B3LYP gives CeB₄ [P4/mbm] a spin moment at the Ce site of 0.91 μB.
r²SCAN+D4 gives CeRhIn₅ [P4/mmm] a spin moment at the Ce site of 0.94 μB. When it is measured, the ordered moment is 0.75 μB (for Ce).